First-principles data

PBEsol gives NaCl-type strontium telluride (-2% uniaxial strain along [001]) a lowest optical phonon at the zone centre (negative if imaginary) of 115.9 cm⁻¹, a mean lattice thermal conductivity at 300 K of 10.19 W/(m K), a lattice thermal conductivity across the c axis at 300 K of 9.087 W/(m K), a lattice thermal conductivity along the c axis at 300 K of 12.39 W/(m K) and a mean lattice thermal conductivity at 300 K with a single isotope of each element of 10.51 W/(m K).
MACE-MPA-0 (machine-learned potential) predicts that Ta3Ru2W (P4/mmm) has a lowest optical phonon at the zone centre (negative if imaginary) of 62.39 cm⁻¹.
SevenNet-0 (machine-learned potential) predicts that K5LiF6 (P-3m1) has a lowest optical phonon at the zone centre (negative if imaginary) of -207.6 cm⁻¹.
PET-OMAD-S (machine-learned potential) gives NbWMo2 (Fm-3m) a lowest optical phonon at the zone centre (negative if imaginary) of 179.9 cm⁻¹.
PBEsol predicts that rhombohedral diyttrium carbide (R-3m) (-3% uniaxial strain along [0001]) has a lowest optical phonon at the zone centre (negative if imaginary) of 135.4 cm⁻¹, a resistivity from phonons at 300 K (in the basal plane) of 47.35 μΩ cm, a resistivity from phonons at 300 K (along c) of 108.0 μΩ cm, an electron-phonon coupling constant λ of 0.295 and an electrons' mean free path at 300 K of 3.376 nm. Experiment gives unstrained Y2C (R-3m) a resistivity of 217 μΩ cm (polycrystal, 300 K).
r2SCAN predicts that Li2SrSnS4 (I-42m) (at 3 GPa) has a lowest optical phonon at the zone centre (negative if imaginary) of 103.5 cm⁻¹, a mean electronic relative permittivity of 4.851, a long-wavelength refractive index (mean over directions) of 2.203 and a birefringence (extraordinary less ordinary index) of -0.038.
PBE gives zinc-blende BeS (F-43m) (-1.5% uniaxial strain along [111]) a lowest optical phonon at the zone centre (negative if imaginary) of 562.6 cm⁻¹.
PET-OMat-S (machine-learned potential) gives tetragonal Al4SbAs2P (P-42m) a lowest optical phonon at the zone centre (negative if imaginary) of 80.63 cm⁻¹.
GFN1-xTB (tight binding) predicts that alpha-Ti (P63/mmc) (at 5 GPa) has a lowest optical phonon at the zone centre (negative if imaginary) of 154.9 cm⁻¹.
PET-MAD-S 1.6 (machine-learned potential) gives tetragonal W2Mo (I4/mmm) a lowest optical phonon at the zone centre (negative if imaginary) of 135.0 cm⁻¹.
MACE-MPA-0 (machine-learned potential) gives tetragonal TaNb2 (I4/mmm) a lowest optical phonon at the zone centre (negative if imaginary) of 138.8 cm⁻¹.
EDIP (force field) gives 2H-silicon carbide (P6_3mc) (-2.25% biaxial strain in the (10-10) plane, other dimensions held) a lowest optical phonon at the zone centre (negative if imaginary) of 323.1 cm⁻¹.
r2SCAN gives hcp yttrium a lowest optical phonon at the zone centre (negative if imaginary) of 86.47 cm⁻¹, a resistivity from phonons at 300 K (in the basal plane) of 90.36 μΩ cm, a resistivity from phonons at 300 K (along c) of 37.06 μΩ cm, an electron-phonon coupling constant λ of 0.715 and an electrons' mean free path at 300 K of 1.965 nm. In the lab, Y (P63/mmc) shows a resistivity of 72.5 μΩ cm (single crystal, in the basal plane, 298 K), a resistivity of 35 μΩ cm (α, hcp, along c, 298 K) and an electron–phonon coupling constant of 0.3 (α).
MACE-MPA-0 (machine-learned potential) gives CuPt-ordered InGaAs2 (R3m) a lowest optical phonon at the zone centre (negative if imaginary) of 48.72 cm⁻¹.
PET-OMat-S (machine-learned potential) predicts that trigonal TiTaCN (P3m1) has a lowest optical phonon at the zone centre (negative if imaginary) of 168.7 cm⁻¹.
PBEsol predicts that diamond (carbon) (-0.8% uniaxial strain along [001]) has a lowest optical phonon at the zone centre (negative if imaginary) of 1312 cm⁻¹, a mean lattice thermal conductivity at 300 K of 2424 W/(m K), a lattice thermal conductivity across the c axis at 300 K of 2433 W/(m K), a lattice thermal conductivity along the c axis at 300 K of 2406 W/(m K) and a mean lattice thermal conductivity at 300 K with a single isotope of each element of 3328 W/(m K). When unstrained C (diamond, Fd-3m) is measured, the thermal conductivity is 19.5 W/(cm K) (polycrystal, 298 K, CVD, 0.5 mm thick, 30 um grains, steady-state heat flow) and the thermal conductivity is 2000 W/(m K).